Task: estimate the PBE0 result for AlH3 [R-3c].
Answer: calculated minimum vertical band gap 4.573 eV
Measurements on it find an optical gap of 3.72 eV (powder, UV-vis diffuse reflectance absorption edge).

Q: What does PET-MAD-S 1.6 (machine-learned potential) give for AlTaCN [P3m1, trigonal]?
A: The C44 is 68.71 GPa, the Poisson's ratio (Voigt–Reuss–Hill average) is 0.307, the longitudinal sound velocity v$_{l}$ (polycrystalline) is 6.445 km s⁻¹, the transverse sound velocity v$_{t}$ of the polycrystalline aggregate is 3.401 km s⁻¹ and the elastic Debye temperature θ$_{D}$ is 487.8 K.

Task: estimate the HSE06@PBE result for cubic diamond (C) (P = 16 GPa).
Answer: calculated energy band gap 5.4 eV
Experimentally, C (diamond, Fd-3m) at ambient pressure has a band gap of 5.3 eV (0 K).

Task: estimate the r2SCAN+rVV10 result for Bi$_{2}$GaTe$_{3}$Cl$_{3}$ [R$\bar{3}$, rhombohedral].
Answer: crystal density 5.93 g/cc and atomization energy per atom 2.88 eV per atom

Q: What does PBE+D3(BJ) give for a sheet of HfTiSe4 [C2/m] (2 layers)?
A: The cleavage energy is 0.5 J m⁻².

Q: What does PBEsol give for AuSb$_{8}$ [P$\bar{3}$m1, trigonal]?
A: The magnetic moment is 0.0 μ_B/atom.

Q: What does r2SCAN+rVV10 give for Ca$_{7}$Hg$_{5}$O$_{6}$Br$_{12}$ [Pm, monoclinic]?
A: The calculated direct gap E$_{g}$^dir is 2.95 eV.

Q: What does r2SCAN, of the electrons alone, at long wavelengths give for BiSbTe$_{3}$ [R3m, rhombohedral]?
A: The birefringence is 1.248 and the refraction index is 5.449.

Q: What does r2SCAN give for NaMn2PN4 [I-42m]?
A: The magnetic moment is 0.0 μ_B/atom.

Q: What does HSE06 give for Fe2VO4 [Imma]?
A: The HSE06 band gap is 1.46 eV.

Task: estimate the PBEsol result for CsCl-type LuHg [Pm-3m].
Answer: logarithmic average phonon frequency ω$_{log}$ 7.4 meV, London magnetic penetration depth of the defect-free crystal 46 nm, ξ$_{clean}$ 2881 nm and λ$_{ep}$⟨(ħω)²⟩ 33 meV²

Task: estimate the HSEsol result for Mg3CdS4 [Pm-3m].
Answer: magnetic moment 0.0 μ_B/atom

Q: What does r2SCAN give for BaRuO$_{4}$ [P2$_{1}$, monoclinic]?
A: The site magnetic moment (max.) is 0.81 Bohr magnetons, the μ_0M_s is 0.00 T and the magnetic energy difference ΔE = E$_{other}$ − E$_{FM}$ (lowest-energy other order) is -3 meV per magnetic atom.

Q: What does PBEsol give for HfTi3O8 [I-42m]?
A: The atomic volume is 10 Å³/atom.

Q: What does PBEsol give for L11 PtCu [R$\bar{3}$m, rhombohedral] (under uniaxial strain of +1.5% in the [0001] direction)?
A: The lattice parameter a is 2.694 Å, the unit-cell edge length c is 12.88 Å, the crystal density is 15.91 g/cc, the average nearest-neighbor distance is 2.652 Å, the shortest Cu–X distance (X in the first shell) is 2.652 Å and the longest Cu bond length in the first coordination shell is 2.694 Å.
As measured, unstrained PtCu (L1_1 (rhombohedral, ordered), R-3m) has a = 2.7, c = 12.9 Å. As measured, unstrained PtCu (hongshiite, R-3m) has a density of 15.75 g/cm³.

Q: What does PBE give for Mn$_{3}$Al [Pm$\bar{3}$n, cubic]?
A: The crystal density is 6.76 g/cc, the energy relative to competing phases is 105 meV/atom, the atomization energy per atom is 3.85 eV per atom and the density of states at the Fermi level is 1.28 per eV per atom.